r2SCAN gives 2-MnP$_{4}$ a volume per atom of 15 Å^3/atom. Experimentally, it has a volume of 14.61 Å³/atom (diffraction).
LDA predicts that CrHfCN (No. 51) (superlattice with 2/2 periodicity) (remark: doubtful) has an enthalpy of formation of -0.8 eV/atom.
r2SCAN predicts that an Ag$_{6}$MnF$_{12}$(0001) slab (No. 148) (terminated by 3 F, with 3 F and 3 Ag beneath) has a surface energy σ of 0.2 J/m².
PBEsol+DMFT predicts that a Co$_{2}$Pt$_{2}$Ni$_{3}$(100) slab (No. 12) (8.0-Å-thick slab) has a largest persistent d-electron local moment in the paramagnet of 1.758 Bohr magnetons and a maximum short-time (τ = 0) d-shell moment of 1.939 Bohr magnetons.
r2SCAN predicts that Mg5Rh4Pd (P4/mmm) has a volume-normalised absorption cross-section of a small spherical particle in water over 400–700 nm of 25 μm²/μm³ and a volume-normalised absorption cross-section of a small spherical particle in water over 700–1350 nm of 5.8 μm²/μm³.
r2SCAN predicts that NaBC$_{7}$ (No. 6) has a bulk modulus of 112 GPa.
r2SCAN predicts that ordered Mg$_{0.5}$Zn$_{0.5}$S (No. 115) has a (s$_{11}$ + s$_{12}$) at T = 0 K of 13.6 1/TPa, an elastic compliance S$_{13}$ at 0 K of -8.46 1/TPa and an elastic compliance S$_{33}$ at 0 K of 21.6 1/TPa.
PBEsol gives Ti$_{2}$Zr$_{4}$N$_{3}$ (No. 8) (in the unit cell of Ti$_{2}$Nb$_{4}$N$_{3}$) an electron-phonon mass enhancement parameter λ of 0.594 and a 300 K electron mean free path of 2.086 nm.